DFT results

Crystal  Symmetry  System  lab value  Functional  Bulk modulus [GPa]
AuSb2Xe2F12  P-1  -  -  r²SCAN+rVV10  17
cubic MnO6Sr2Ti  No. 225  -  -  r²SCAN+U  189
La4CoInSb  Cmcm  -  -  DFT-r2SCAN  52
orthorhombic Cs3S4Ta  No. 62  -  -  r²SCAN+rVV10  19
Hf3TiO8  P-43m  -  -  PET-OMAD-S (machine-learned potential)  231
orthorhombic Ag3Cu3Pt2  No. 69  -  -  EAM (force field)  137
Ti6In2S  P-62m  -  -  DFT-r2SCAN  117
Ca2MnIr3  R-3m  -  -  DFT-r2SCAN  139
monoclinic AsDy5S5  No. 12  -  -  DFT-r2SCAN  80
orthorhombic KLi2Sb  No. 59  -  -  r²SCAN+rVV10  18
Y2Ga2SnGe2O12  P-1  no spin  -  r²SCAN+U+rVV10  112
orthorhombic CCaN2  No. 62  -  -  DFT-r2SCAN  65
cubic MgTe  No. 223  -  -  r²SCAN+rVV10  30
La2AuGe  P21/m  -  -  DFT-r2SCAN  64
tetragonal PtRhSi2Sr  No. 119  -  -  DFT-r2SCAN  99
Rb(O2)3  C2/c  -  -  DFT-r2SCAN  17
tetragonal NbPd8  No. 139  -  -  DFT-r2SCAN  196
trigonal Br6Cs2Zr  No. 164  -  -  DFT-PBEsol  12
hcp Li  -  -  Li (Im-3m): bulk modulus = 11.6 GPa (experimental value quoted from Kittel's table)  DFT-PBEsol  14
C6H4O4N2·H2O  P-1  -  -  r²SCAN+rVV10  26
tetragonal Hf8Os3RuTi4  No. 139  -  -  SevenNet-l3i5 (machine-learned potential)  137
CaRu2GeAs  I4mm  -  -  DFT-r2SCAN  114
Ti2VO4  Fdd2  -  -  r²SCAN+U  176
Cs2NaLuI6  Fm-3m  -  -  N12  12
rhombohedral Al5Co2Ni  No. 166  -  -  MEAM (force field)  114
orthorhombic Co2InLa2  No. 65  -  -  DFT-r2SCAN  58
orthorhombic InNbTiZn  No. 47  -  -  DFT-r2SCAN  129
Si31C33  P3m1  -  -  DFT-r2SCAN  230
triclinic C30H34  No. 2  -  -  r²SCAN+rVV10  10
BaYCuFeO5  P4mm  -  -  r²SCAN+U  123
monoclinic BaBr2H  No. 10  -  -  PET-OMat-S (machine-learned potential)  23
orthorhombic Hf3Si4Ti3  No. 38  -  -  PET-MAD-S 1.6 (machine-learned potential)  125